At the DD-RSH-CAM level, an Ag-on-Ba antisite (Ag_Ba) in BaAgAs [P63/mmc, no. 194] shows an acceptor ionization energy (0/-) of 0.00 eV and a (0/-) defect level below the bottom of the conduction band of 0.70 eV.

According to MEAM (force field), Mn5Fe2 [C2/c] (remark: without LO-TO splitting) has a highest Γ-point phonon frequency of 239 1/cm.

According to r²SCAN, Ti4MoFe3 [P4/mmm, no. 123] has a Drude plasma energy ħΩ_p of 4.42 eV, an rms Fermi velocity ⟨v_F²⟩^(1/2) of 4.56 ×10⁵ m/s, an electrical resistivity times electron MFP of 12.1 ×10⁻¹⁶ Ω m², a smallest principal plasma frequency of 2.86 eV, a largest principal plasma frequency of 5.03 eV and a ρ0λ along the best axis of 9.25 ×10⁻¹⁶ Ω m².

At the LDA level, AlN [F-43m, no. 216] (-1% uniaxial strain along [111]) shows an average volume per atom of 10 Å3/atom. Measurements on unstrained AlN (P63mc) find a volume of 10.43 Å³/atom (diffraction).